Computed values

With PET-MAD-S 1.6 (machine-learned potential), we obtain for Ru2CuAl (Fm-3m) an arithmetic mean of the Voigt and Reuss shear moduli of 83.84 GPa, a Young's modulus (Voigt–Reuss–Hill average) of 221.9 GPa, an elastic stiffness c11 of 364.4 GPa, an elastic stiffness c12 of 79.36 GPa, an elastic stiffness c13 of 184.4 GPa and an elastic stiffness c33 of 257.9 GPa. With PBEsol, we obtain for Si2GeSn (P-4m2, no. 115) (+2% (001) biaxial strain) an arithmetic mean of the Voigt and Reuss shear moduli of 42.60 GPa, a Young's modulus (Voigt–Reuss–Hill average) of 103.9 GPa, an elastic stiffness c11 of 118.9 GPa, an elastic stiffness c12 of 23.10 GPa, an elastic stiffness c13 of 43.18 GPa and an elastic stiffness c33 of 98.47 GPa. With PET-OMat-S (machine-learned potential), we obtain for TaVMoP3 (P3m1, no. 156) an arithmetic mean of the Voigt and Reuss shear moduli of 122.4 GPa, a Young's modulus (Voigt–Reuss–Hill average) of 301.4 GPa, an elastic stiffness c11 of 281.5 GPa, an elastic stiffness c12 of 99.15 GPa, an elastic stiffness c13 of 139.3 GPa and an elastic stiffness c33 of 406.8 GPa. With PET-OMat-S (machine-learned potential), we obtain for HfZr2N3 (I4/mmm, no. 139) an arithmetic mean of the Voigt and Reuss shear moduli of 130.3 GPa, a Young's modulus (Voigt–Reuss–Hill average) of 331.1 GPa, an elastic stiffness c11 of 413.7 GPa, an elastic stiffness c12 of 201.9 GPa, an elastic stiffness c13 of 117.5 GPa and an elastic stiffness c33 of 461.7 GPa. With PET-OMAD-S (machine-learned potential), we obtain for pyrite-type gold diantimonide (under an applied pressure of 4 GPa) an arithmetic mean of the Voigt and Reuss shear moduli of 26.02 GPa, a Young's modulus (Voigt–Reuss–Hill average) of 71.95 GPa, an elastic stiffness c11 of 144.6 GPa, an elastic stiffness c12 of 80.59 GPa, an elastic stiffness c44 of 22.65 GPa and a Poisson's ratio ν_H in the Hill approximation of 0.382. In experiments on PbSe (Fm-3m) at ambient pressure, the shear modulus is 25.3 GPa (300 K, ultrasonic pulse-echo), the C11 is 123.7 GPa (300 K), the C44 is 15.9 GPa (300 K) and the Poisson's ratio is 0.28. In experiments on PbSe (clausthalite, Fm-3m) at ambient pressure, the Young's modulus is 66.9 GPa. In experiments on PbSe (cubic, Fm-3m) at ambient pressure, the C12 is 19 GPa. With PBEsol, we obtain for B1 lead monoselenide (under an applied pressure of 4 GPa) an arithmetic mean of the Voigt and Reuss shear moduli of 33.61 GPa, a Young's modulus (Voigt–Reuss–Hill average) of 87.14 GPa, an elastic stiffness c11 of 184.8 GPa, an elastic stiffness c12 of 14.54 GPa, an elastic stiffness c44 of 15.93 GPa and a Poisson's ratio ν_H in the Hill approximation of 0.296. With PET-OMAD-S (machine-learned potential), we obtain for InBP2 (P-4m2, no. 115) an arithmetic mean of the Voigt and Reuss shear moduli of 57.93 GPa, a Young's modulus (Voigt–Reuss–Hill average) of 145.8 GPa, a maximum zone-centre phonon frequency ω_max of the modelled cell of 628.8 cm^-1, a Poisson's ratio ν_H in the Hill approximation of 0.258, a polycrystalline longitudinal elastic wave velocity v_l of 6.326 km/s and a shear sound speed (polycrystalline) of 3.611 km/s. With PET-OMAD-S (machine-learned potential), we obtain for Al4As3N (P-43m, no. 215) an arithmetic mean of the Voigt and Reuss shear moduli of 43.92 GPa, a Young's modulus (Voigt–Reuss–Hill average) of 113.1 GPa, a maximum zone-centre phonon frequency ω_max of the modelled cell of 480.4 cm^-1, an AlAs–AlN mixing energy (F-43m endmembers as reference) of 200.2 meV atom⁻¹, a Poisson's ratio ν_H in the Hill approximation of 0.288 and a Vickers hardness predicted by an empirical model of 6.631 GPa. Calculations on Fe6CoNi (P4/mmm) with PET-OMat-S (machine-learned potential) yield an arithmetic mean of the Voigt and Reuss shear moduli of 76.68 GPa, a Young's modulus (Voigt–Reuss–Hill average) of 198.9 GPa, an elastic stiffness c11 of 290.9 GPa, an elastic stiffness c12 of 68.15 GPa, an elastic stiffness c13 of 133.8 GPa and an elastic stiffness c33 of 215.4 GPa. Measurements on unstrained AlSb (F-43m) find a shear modulus of 31.9 GPa. Measurements on unstrained AlSb (zincblende, F-43m) find a Young's modulus of 79.4 GPa (isotropic polycrystal average) and a Poisson's ratio of 0.33. With PBEsol, we obtain for AlSb (F-43m) (+1.5% uniaxial strain along [110]) an arithmetic mean of the Voigt and Reuss shear moduli of 29.09 GPa, a Young's modulus (Voigt–Reuss–Hill average) of 73.63 GPa, an energy difference ΔE with respect to the unstrained lattice of 1.501 meV atom⁻¹, a σ (uniaxial, tension positive) of 1.135 GPa and a Poisson's ratio ν_H in the Hill approximation of 0.266. With PBEsol, we obtain for FeSi-type RuSi (P213) an arithmetic mean of the Voigt and Reuss shear moduli of 110.8 GPa, a Young's modulus (Voigt–Reuss–Hill average) of 286.5 GPa, an energy per atom referenced to the CsCl-type structure of 11.36 meV atom⁻¹, a Poisson's ratio ν_H in the Hill approximation of 0.293 and a polycrystalline longitudinal elastic wave velocity v_l of 6.739 km/s. Calculations on SrCa (P4/mmm, no. 123) with PET-OMAD-S (machine-learned potential) yield an arithmetic mean of the Voigt and Reuss shear moduli of 7.51 GPa, a Young's modulus (Voigt–Reuss–Hill average) of 19.18 GPa, a maximum zone-centre phonon frequency ω_max of the modelled cell of 139.6 cm^-1, a ΔH_mix from the Fm-3m end members Ca and Sr of 13.23 meV atom⁻¹, a Poisson's ratio ν_H in the Hill approximation of 0.278 and a polycrystalline longitudinal elastic wave velocity v_l of 3.249 km/s. Calculations on Zn4TeS3 (P-43m, no. 215) with PBEsol yield an arithmetic mean of the Voigt and Reuss shear moduli of 31.02 GPa, a Young's modulus (Voigt–Reuss–Hill average) of 80.99 GPa, a maximum zone-centre phonon frequency ω_max of the modelled cell of 290.6 cm^-1, a ZnTe–ZnS mixing energy (F-43m endmembers as reference) of 51.61 meV atom⁻¹, a Poisson's ratio ν_H in the Hill approximation of 0.306 and a polycrystalline longitudinal elastic wave velocity v_l of 4.836 km/s. With PET-OMAD-S (machine-learned potential), we obtain for Al2NP (P-4m2, no. 115) an arithmetic mean of the Voigt and Reuss shear moduli of 66.13 GPa, a Young's modulus (Voigt–Reuss–Hill average) of 168.2 GPa, an elastic stiffness c11 of 231.2 GPa, an elastic stiffness c12 of 44.17 GPa, an elastic stiffness c13 of 94.77 GPa and an elastic stiffness c33 of 176.2 GPa. With GFN1-xTB (tight binding), we obtain for Al4As3P (P-43m, no. 215) an arithmetic mean of the Voigt and Reuss shear moduli of 30.47 GPa, a Young's modulus (Voigt–Reuss–Hill average) of 79.72 GPa, a maximum zone-centre phonon frequency ω_max of the modelled cell of 386.7 cm^-1, an AlP–AlAs mixing energy (F-43m endmembers as reference) of -20.06 meV atom⁻¹, a Poisson's ratio ν_H in the Hill approximation of 0.308 and a Vickers hardness predicted by an empirical model of 4.601 GPa. Measurements on unstrained AlAs (F-43m) find a shear modulus of 42.4 GPa and a Young's modulus of 116 GPa. Measurements on unstrained AlAs (zincblende, F-43m) find a Poisson's ratio of 0.26. With PBEsol, we obtain for aluminium arsenide (AlAs) (uniaxially strained by +1.5% along [111]) an arithmetic mean of the Voigt and Reuss shear moduli of 39.48 GPa, a Young's modulus (Voigt–Reuss–Hill average) of 99.59 GPa, an energy difference ΔE with respect to the unstrained lattice of 1.965 meV atom⁻¹, a σ (uniaxial, tension positive) of 1.858 GPa and a Poisson's ratio ν_H in the Hill approximation of 0.261.